crystal	symmetry	system	observed	functional	remark	mean atomic volume [Å3/atom]
zinc-blende BeSe	F-43m	-	-	DFT (LDA)	-	16.4
Cs2AgF5 (cesium silver fluoride)	F222	-	-	DFT-r2SCAN	-	22.1
Ra-Ba-Pb compound RaBaPb	Pm	-	-	r2SCAN+rVV10	-	46.2
CaMgGe2O6	R-3	-	-	DFT-PBE	-	12.6
tetra-auricupride (AuCu)	-	-	volume 14.39 Å³/atom (diffraction)	r2SCAN+SOC	-	14.4
delafossite CuGaO2	R-3m	under an applied pressure of 5 GPa	CuGaO2 (R-3m) at ambient pressure: volume 11.32 Å³/atom (diffraction)	vdW-DF-cx	-	10.8
pyrite-type OsTe2	-	-	volume 21.81 Å³/atom (diffraction)	DFT-r2SCAN	-	22.3
vacancy-ordered double perovskite Cs2PdCl6	-	-	-	DFT-PBE	-	32.7
AgMnF3 (silver manganese fluoride)	Pnma	-	-	DFT-r2SCAN	-	13.4
ordered CdS0.5Se0.5	P-6m2	-	-	DFT-PBE	-	22.4
YPd2Zn3	P6/mmm	-	-	DFT-r2SCAN	-	16.9
TiAl2Ge (titanium aluminum germanide)	I4/mmm	-	-	DFT-r2SCAN	-	15.5
SrZnAsF	P4/nmm	-	-	PET-OMAD-S (machine-learned potential)	-	18.7
CdMnTe2 (cadmium manganese telluride)	Pmn21	-	-	DFT-PBE	not the ground state	33.8
Ce-Pd-Cd-In compound CePdCdIn	F-43m	-	-	DFT-PBE	-	22.5
Cs2TlBiI6 (cesium thallium bismuth iodide)	C2/m	-	-	r2SCAN+rVV10	-	47.6
ThV2O6 (thorium vanadium oxide)	P4/mmm	-	-	DFT-r2SCAN	-	12.1
Sn(NH3)Br2	Cm	-	-	r2SCAN+rVV10	-	18.8
L12 ScGa3	Pm-3m	-	volume 17.17 Å³/atom (diffraction)	PET-OMAD-S (machine-learned potential)	-	16.5
GaAlPSb	Pmm2	-	-	PBE+D3(BJ)	-	24.3
Y-Sn compound YSn2	Cmmm	-	-	DFT-r2SCAN	-	26.4
NiHf2Te2	I4/mmm	-	-	r2SCAN+rVV10	-	22.4
rocksalt CaS	Fm-3m	under an applied pressure of 4 GPa	CaS (Fm-3m) at ambient pressure: volume 23.03 Å³/atom (diffraction)	DFT-PBE	-	21.9
Tl2TeI6	P21/c	-	volume 40.12 Å³/atom (diffraction)	r2SCAN+rVV10	-	40.1
Au-In-Sn compound AuInSn	F-43m	-	-	DFT-r2SCAN	-	24.4
As2S3	P63cm	-	As2S3 (P21/c): volume 23.38 Å³/atom (diffraction)	r2SCAN+rVV10	-	25.6
RuO2 (ruthenium oxide)	P42/mnm	+0.5% axial strain in the [110] direction	unstrained RuO2 (P42/mnm): volume 10.46 Å³/atom (diffraction)	DFT-PBEsol	-	10.3
Pt-In compound PtIn2	Fm-3m	-	volume 21.37 Å³/atom (diffraction)	DFT-PBEsol	-	21.6
δ-AuSn	-	biaxial ε∥ = +3%, (11-20) plane	unstrained AuSn (P63/mmc): volume 22.35 Å³/atom (diffraction)	PET-OMAD-S (machine-learned potential)	-	23.0
CaPb2TeO6	P21/c	-	-	r2SCAN+rVV10	-	14.2
YInF6	Amm2	-	-	DFT-r2SCAN	-	11.4
Cu3MnO4 (copper manganese oxide)	P42/mmc	-	-	r2SCAN+U	-	11.3